First-principles data

Compound  Symmetry  Case  experimental value  Theory  Remark  Result
La$_6$InGe$_2$  P$\bar{6}$2m  -  -  WC  doubtful: it includes the strain energy of another functional's geometry  enthalpy of formation -0.54 eV/atom
Sc$_4$RhAl  F$\bar{4}$3m  -  -  DFT-r2SCAN  -  reflectance at 450 nm 50 %; reflectance at 550 nm 57 %; reflectance at 633 nm 53 %; reflectance at 650 nm 52 %
NbPtAl(011) slab  Imma  -  -  DFT-r2SCAN  -  surface formation energy 2.33 J m-2
MgMo4Rh5  P4/mmm  -  -  DFT-r2SCAN  -  EFG tensor eigenvalue V$_{zz}$ for Mg 0.04 ×10²¹ V/m²
RbCuS  P6$_3$/mmc  -  -  vdW-DF2  -  bulk modulus B$_0$ 35 GPa
Pb$_3$Sn$_2$SeTe$_4$  R$\bar{3}$m  -  -  DFT-r2SCAN  -  volume 32.7 Å³ per atom
In$_3$N  P6$_3$/m  -  -  DFT-r2SCAN  -  total magnetic moment per atom 0.00 μ_B/atom
InAl3P3Sb  P3m1  -  -  DFT-HSE06  -  enthalpy of formation -0.46 eV/atom
RaSrF$_4$  I4$_1$/amd  -  -  DFT-r2SCAN  -  F 2p orbital occupancy per atom 5.8; centre of gravity of the occupied F 2p states with respect to the top of the valence band -0.89 eV
C$_{16}$H$_8$N$_2$  P$\bar{1}$  at 2 GPa  -  r2SCANh  -  calculated VBM–CBM gap 1.93 eV
Sr$_4$Th$_3$ZrN$_8$  R$\bar{3}$m  -  -  DFT-r2SCAN  -  N 2p orbital occupancy per atom 4.3; centre of gravity of the occupied N 2p states with respect to the top of the valence band -1.67 eV
EuPd$_3$B  Pm$\bar{3}$m  -  -  DFT-HSE06  -  calculated VBM–CBM gap 0.00 eV
Pd$_6$GaAl$_2$  P4$_2$/mnm  -  -  DFT-r2SCAN  -  volume-normalised absorption cross-section of a small spherical particle in water over 400–700 nm 24 μm²/μm³; volume-normalised absorption cross-section of a small spherical particle in water over 700–1350 nm 4.6 μm²/μm³
SrBe$_3$O$_4$  P$\bar{6}$2c  -  -  DFT-r2SCAN  -  high-frequency dielectric constant ε$_∞$ 2.98; phonon contribution to the static permittivity 5.32; index of refraction (n) 1.73; birefringence 0.015; R (below E$_g$) 0.071; electronic polarizability 7.71 Å³ per formula unit
Ba$_2$MnSnSe$_5$  Cmc2$_1$  -  -  r2SCAN+rVV10  -  total magnetic moment per atom 0.00 μ_B/atom
Cs$_3$TaS$_4$  I$\bar{4}$2m  -  -  DFT (LDA)  -  hole effective mass (harmonic mean over directions) 1.659 m_0
film of cubic BaO(100) on cubic CaS(100), coincidence cell 2  -  -  -  r2SCAN+rVV10  -  ideal work of separation 0.427 J m-2; shortest interfacial contact distance 2.26 Å; interface dipole potential -0.873 eV
Sc3RhPdGa3Ge  P-6  -  -  DFT-r2SCAN  -  EFG tensor eigenvalue V$_{zz}$ for Pd 13.6 ×10²¹ V/m²; asymmetry parameter of the electric field gradient at Pd 0.00; magnitude of C$_Q$(Pd) 216 MHz; frequency of the uppermost Pd NQR line 64.9 MHz; EFG tensor eigenvalue V$_{zz}$ for Ga 6.77 ×10²¹ V/m²; asymmetry parameter of the electric field gradient at Ga 0.03
MgB$_4$  Pnma  -  -  DFT-r2SCAN  -  r2SCAN-calculated ε$_{inf}$ 10.52
Ti2PtNiAl2  P-6m2  -  -  DFT-HSE06  doubtful: it includes the strain energy of another functional's geometry  enthalpy of formation -0.75 eV/atom
BaSrYSbO$_6$  F$\bar{4}$3m  -  -  DFT-r2SCAN  -  elastic stiffness constant C$_{11}$ 286 GPa; elastic stiffness constant C$_{12}$ 69.3 GPa; elastic stiffness constant C$_{44}$ 51.1 GPa
YWN$_3$  P2$_1$/m  $\mathrm{H_{i}}$ center  -  DD-RSH-CAM  -  (+/0) CTL above the VBM 2.74 eV; (+/0) CTL below the CBM 0.03 eV
CaRhB  P4/nmm  -  -  r2SCAN+rVV10  -  EFG tensor eigenvalue V$_{zz}$ for Ca -2.44 ×10²¹ V/m²; asymmetry parameter of the electric field gradient at Ca 0.00; magnitude of C$_Q$(Ca) 2.40 MHz; frequency of the uppermost Ca NQR line 0.515 MHz; EFG tensor eigenvalue V$_{zz}$ for Rh 11.7 ×10²¹ V/m²; asymmetry parameter of the electric field gradient at Rh 0.00
La$_2$Pt$_3$CuGe$_4$  P$\bar{4}$m2  -  -  DFT-r2SCAN  -  reflectance at 450 nm 43 %; reflectance at 550 nm 44 %; reflectance at 633 nm 48 %; reflectance at 650 nm 50 %
AuCOBr  Pmn2$_1$  on the lattice of CuCOBr  -  HSE06+D3  -  frequency of the lowest Γ-point optical mode (negative values denote imaginary frequencies) -29.93 cm^-1
Co$_8$In  I4/mmm  -  -  DFT-r2SCAN  -  volume 11.8 Å³ per atom
C$_{10}$H$_{16}$B$_2$N$_2$O$_2$  C2/c  -  -  r2SCAN + spin-orbit coupling  -  r2SCAN band gap with spin-orbit coupling 3.66 eV
V$_4$Fe$_4$Ir$_5$  I4/m  -  -  DFT-r2SCAN  -  ρλ product along the least favorable axis 25.3 ×10⁻¹⁶ Ω m²; current spin polarization -24 %
AlB2-type TiB$_2$  -  -  volume 8.59 Å³/atom (diffraction)  DFT-r2SCAN  -  volume 8.5 Å³ per atom
Ho$_5$SiS$_5$(101) slab  C2/m  -  -  DFT-r2SCAN  -  surface formation energy 0.73 J m-2
SrCaHgP2  Cmc21  neutral Hg-on-Ca antisite, 30-atom cell, from the pure elements  -  MACE-MPA-0 (machine-learned potential)  -  defect formation energy 3.10 eV
Tl5BiSe4  C2/m  -  -  DFT-HSE06  -  lattice parameter a 19.04 Å; unit cell dimension b 4.306 Å; c-axis lattice parameter 8.663 Å; density ρ 7.715 g/cm^3; mean nearest-neighbour (NN) spacing 2.992 Å; β (conventional cell) 110.4 degrees